Cu3Au-type ZnPt3
functional: PBEsol
polycrystalline longitudinal sound velocity: 4.390 km/s
aggregate shear-wave velocity VS: 2.110 km/s
θD from the mean sound velocity: 289.4 K

A15 Mo3Ge
functional: PET-OMAD-S (machine-learned potential)
polycrystalline longitudinal sound velocity: 6.246 km/s
aggregate shear-wave velocity VS: 3.463 km/s
θD from the mean sound velocity: 468.2 K
expt.: Debye temperature = 510 K (polycrystal, calorimetric, low-temperature specific heat)

cubic NaAg2 (space group Fd-3m)
functional: PET-OMAD-S (machine-learned potential)
polycrystalline longitudinal sound velocity: 3.637 km/s
aggregate shear-wave velocity VS: 1.896 km/s
θD from the mean sound velocity: 232.1 K
expt.: Debye temperature = 233 K (polycrystal, calorimetric, low-temperature heat capacity)

cubic MgZnSn (space group F-43m)
functional: PET-OMAD-S (machine-learned potential)
polycrystalline longitudinal sound velocity: 3.926 km/s
aggregate shear-wave velocity VS: 2.003 km/s
θD from the mean sound velocity: 241.2 K

cubic TiPtSi (space group F-43m)
functional: PET-OMAD-S (machine-learned potential)
polycrystalline longitudinal sound velocity: 5.470 km/s
aggregate shear-wave velocity VS: 2.750 km/s
θD from the mean sound velocity: 359.9 K

cubic Na4H3Cl (space group Pm-3m)
functional: LDA
polycrystalline longitudinal sound velocity: 5.706 km/s
aggregate shear-wave velocity VS: 3.444 km/s
θD from the mean sound velocity: 447.2 K

tetragonal Cd2SSe (space group P-4m2), -0.8% isotropic strain within the (001) plane
functional: PBEsol
polycrystalline longitudinal sound velocity: 3.866 km/s
aggregate shear-wave velocity VS: 1.740 km/s
θD from the mean sound velocity: 196.4 K

rhombohedral AlBP2 (space group R3m), -1.5% isotropic strain within the (11-20) plane
functional: PBEsol
polycrystalline longitudinal sound velocity: 8.956 km/s
aggregate shear-wave velocity VS: 5.208 km/s
θD from the mean sound velocity: 690.5 K

3C-SiC (space group F-43m), under 2 GPa pressure
functional: PET-OMAD-S (machine-learned potential)
polycrystalline longitudinal sound velocity: 11.82 km/s
aggregate shear-wave velocity VS: 7.340 km/s
θD from the mean sound velocity: 1109 K
expt.: SiC (3C, F-43m) at ambient pressure: Debye temperature = 1200 K (quoted as acoustic-phonon Debye temperature, approximate); SiC (cubic, F-43m) at ambient pressure: longitudinal speed of sound = 11.2 km/s; SiC (phase not stated) at ambient pressure: transverse speed of sound = 7.6 km/s (macroscopically isotropic)

cubic NbW3 (space group Fm-3m)
functional: PBEsol
polycrystalline longitudinal sound velocity: 5.279 km/s
aggregate shear-wave velocity VS: 2.802 km/s
θD from the mean sound velocity: 369.8 K

cubic ZrPtGe (space group F-43m), -3% uniaxial deformation along [110]
functional: PBEsol
polycrystalline longitudinal sound velocity: 4.924 km/s
aggregate shear-wave velocity VS: 2.500 km/s
θD from the mean sound velocity: 312.5 K

cubic Al3GaP4 (space group P-43m)
functional: PBEsol
polycrystalline longitudinal sound velocity: 7.321 km/s
aggregate shear-wave velocity VS: 4.121 km/s
θD from the mean sound velocity: 499.7 K

half-Heusler MgAgSb, under 3 GPa pressure
functional: PET-OMAD-S (machine-learned potential)
polycrystalline longitudinal sound velocity: 3.924 km/s
aggregate shear-wave velocity VS: 1.661 km/s
θD from the mean sound velocity: 200.8 K
expt.: MgAgSb (I-4c2) at ambient pressure: transverse speed of sound = 1.715 km/s; MgAgSb (phase not stated) at ambient pressure: longitudinal speed of sound = 3708 m/s (polycrystal)

VWSi4 (space group Cmmm)
functional: r2SCAN
polycrystalline longitudinal sound velocity: 7.766 km/s
aggregate shear-wave velocity VS: 4.889 km/s
θD from the mean sound velocity: 680.8 K

cubic Na2S, +2% isotropic strain within the (001) plane
functional: PBEsol
polycrystalline longitudinal sound velocity: 5.209 km/s
aggregate shear-wave velocity VS: 3.100 km/s
θD from the mean sound velocity: 356.8 K

B2AsSb (space group R3m), -3% uniaxial strain along [0001]
functional: PBEsol
polycrystalline longitudinal sound velocity: 6.757 km/s
aggregate shear-wave velocity VS: 4.199 km/s
θD from the mean sound velocity: 553.7 K

face-centered cubic Au
functional: MACE-MPA-0 (machine-learned potential)
polycrystalline longitudinal sound velocity: 2.985 km/s
aggregate shear-wave velocity VS: 1.038 km/s
θD from the mean sound velocity: 133.8 K
expt.: longitudinal speed of sound = 3.37 km/s, transverse speed of sound = 1200 m/s (293 K, hard drawn), Debye temperature = 175 K (resistivity, electrical conductivity)

CsCl-type TaMo
functional: PET-OMAD-S (machine-learned potential)
polycrystalline longitudinal sound velocity: 4.503 km/s
aggregate shear-wave velocity VS: 1.943 km/s
θD from the mean sound velocity: 257.7 K

cubic SrF2
functional: PBEsol
polycrystalline longitudinal sound velocity: 5.244 km/s
aggregate shear-wave velocity VS: 2.814 km/s
θD from the mean sound velocity: 371.4 K
expt.: longitudinal speed of sound = 5.208 km/s (300 K, Hill average of single-crystal elastic constants), transverse speed of sound = 2.852 km/s (260 K, Hill average of single-crystal elastic constants), Debye temperature = 380 K